With HSE12s, we obtain for SrRh$_{2}$SiAs [I4mm, tetragonal] an electronic DOS in a window of about ±0.2 eV centered on the Fermi energy of 0.332 states/eV per atom.

Calculations on Fm-3m Cu(111) on P42/m PdS(110) with r2SCAN+rVV10 (remark: this method failed a lab check: work of separation) yield a work of separation per unit area of 1.65 J/m^2.

With DFT-r2SCAN, we obtain for CaLa2Au [Cmcm] a main component V$_{zz}$ of the EFG tensor at Ca of -1.46 ×10²¹ V/m², an EFG asymmetry (Ca) of 0.36, a Ca quadrupolar coupling constant C$_{Q}$ (absolute value) of 1.44 MHz, a highest nuclear quadrupole resonance frequency of calcium of 0.305 MHz, a main component V$_{zz}$ of the EFG tensor at La of 7.38 ×10²¹ V/m² and an EFG asymmetry (La) of 0.77.

Calculations on Rb$_{2}$MnTiS$_{4}$ [Fddd, orthorhombic] with r2SCAN+rVV10 yield a main component V$_{zz}$ of the EFG tensor at Rb of 3.26 ×10²¹ V/m², an EFG asymmetry (Rb) of 0.44, a Rb quadrupolar coupling constant C$_{Q}$ (absolute value) of 10.5 MHz, a highest nuclear quadrupole resonance frequency of rubidium of 5.42 MHz, a main component V$_{zz}$ of the EFG tensor at Mn of -3.91 ×10²¹ V/m² and an EFG asymmetry (Mn) of 0.35.

With DFT-r2SCAN, we obtain for CrPd$_{12}$Cu$_{6}$ [R-3, rhombohedral] an electron occupation of the 3d subshell per chromium atom of 4.8, a chromium 3d band centre (filled states only, Fermi level at zero) of -1.77 eV, an electron occupation of the 4d subshell per palladium atom of 9.4, a palladium 4d band centre (filled states only, Fermi level at zero) of -2.66 eV, an electron occupation of the 3d subshell per copper atom of 9.8 and a copper 3d band centre (filled states only, Fermi level at zero) of -2.09 eV.

With r2SCAN+rVV10, we obtain for SnSb$_{2}$Se$_{5}$ [P1, triclinic] a shear elastic modulus of 5.7 GPa, a tensile modulus of 14.8 GPa, a Poisson ratio of 0.30, a density of 4.73 g/cm3, a modulus of hydrostatic compression of 10.6 GPa and an elastic anisotropy index Aᵁ of 5.7.

With r2SCAN+U, we obtain for Bi$_{2}$Co$_{2}$O$_{7}$ [Fd-3m, cubic] an electron occupation of the 2p subshell per oxygen atom of 4.9 and an oxygen 2p band centre (filled states only, Fermi level at zero) of -3.51 eV.

With r2SCAN+U, we obtain for Ba$_{3}$CoSb$_{2}$O$_{9}$ [P-3m1, trigonal] a hull distance of 0.0 meV atom⁻¹, a density of 6.93 g/cm3 and a formation enthalpy with spin-orbit coupling of -2.351 eV per atom.

With DFT-r2SCAN, we obtain for ZrMn$_{4}$B$_{2}$ [Cmmm, orthorhombic] a magnetization M of 0.00 μ_B/atom.

Calculations on a neutral aluminum-on-magnesium antisite (Al$_{\mathrm{Mg}}$) in a sheet of Mg$_{2}$Al$_{2}$S$_{2}$Se$_{3}$ (36 atoms per supercell) with DFT (LDA) yield a work function φ of 3.28 eV.

With DFT-r2SCAN, we obtain for Ti$_{5}$WCo$_{4}$ [P4/mmm, tetragonal] a compression modulus of 166 GPa.

Calculations on V$_{5}$C$_{2}$ [C2/c, monoclinic] with r2SCAN with the coupling to phonons yield an electronic specific heat coefficient γ calculated with r2SCAN of 7.25 mJ/(mol K²).

With BEEF-vdW, we obtain for Hg substituting for Na (7-fold site) in Na3VF6 [P21/c] (16.7% Hg) a total spin magnetic moment of the cell of 3 Bohr magnetons and a largest local magnetic moment (spin contribution) of 1.468 Bohr magnetons.

Calculations on MoMnP [P2$_{1}$/m, monoclinic] with DFT-r2SCAN yield an atomic volume of 12.7 A^3/atom.

With PBEsol+SOC, we obtain for CaCu [P6$_{3}$/mmc, hexagonal] (remark: doubtful) an electronic DOS in a window of about ±0.2 eV centered on the Fermi energy of 0.531 states/eV per atom.

Calculations on CuMnFeTe3 [P21/m] with r2SCAN+rVV10 yield a d$_{NN}$(Fe–Fe) of 2.52 Å, a d$_{NN}$(Cu–Te) of 2.59 Å, a d$_{NN}$(Fe–Te) of 2.59 Å and a d$_{NN}$(Mn–Te) of 2.69 Å.

With r2SCAN+U+rVV10, we obtain for K$_{6}$V$_{3}$Cl$_{14}$ [P3, trigonal] a magnetization M of 0.30 μ_B/atom.

With optB88-vdW, we obtain for a two-dimensional structure of RhPoBr [C2/m, monoclinic] (3-layer-thick film) a cleavage energy of 0.40 J/m^2.

With OFR2, we obtain for a neutral selenium monovacancy (V$_{\mathrm{Se}}$) (site 1 of 4) in HfSnPt$_{2}$Se$_{8}$ [C2/m, monoclinic] (24 atoms per supercell) an electronic DOS in a window of about ±0.4 eV centered on the Fermi energy of 0.268 states/eV per atom.

With DFT-r2SCAN, we obtain for Pd13B2 [P-1] a shear elastic modulus of 41.8 GPa, a tensile modulus of 116 GPa, a Poisson ratio of 0.39, a density of 11 g/cm3, a modulus of hydrostatic compression of 173 GPa and an elastic anisotropy index Aᵁ of 0.57.

With DFT-r2SCAN, we obtain for RuPd [P4/nmm, tetragonal] a shear elastic modulus of 117 GPa, a tensile modulus of 300 GPa, a Poisson ratio of 0.29, a density of 12.1 g/cm3, a modulus of hydrostatic compression of 236 GPa and an elastic anisotropy index Aᵁ of 0.40.

With DFT-r2SCAN, we obtain for CaLaAgS$_{3}$ [Cmcm, orthorhombic] a shear elastic modulus of 14.8 GPa, a tensile modulus of 40.3 GPa, a Poisson ratio of 0.36, a density of 4.43 g/cm3, a modulus of hydrostatic compression of 48.7 GPa and an elastic anisotropy index Aᵁ of 11.

Calculations on Y$_{4}$TiSb$_{5}$ [P-3m1, trigonal] with r2SCAN+rVV10 (remark: the magnetic order is undecided) yield a magnetization M of 0.09 μ_B/atom.

Experiment gives Cu2Fe2Ge4O13 (P21/m) an ordered moment of 3.62 μB (for Fe, at 1.5 K, by neutron diffraction, on a single crystal) and an ordered moment of 0.38 μB (monoclinic, antiferromagnetic state, for Cu, 1.5 K, neutron diffraction). With DFT-HSE06, we obtain for Cu$_{2}$Fe$_{2}$Ge$_{4}$O$_{13}$ [P2$_{1}$/m, monoclinic] a max abs(m) in Fe atomic spheres of 4.04 Bohr magnetons and a max abs(m) in Cu atomic spheres of 0.76 Bohr magnetons.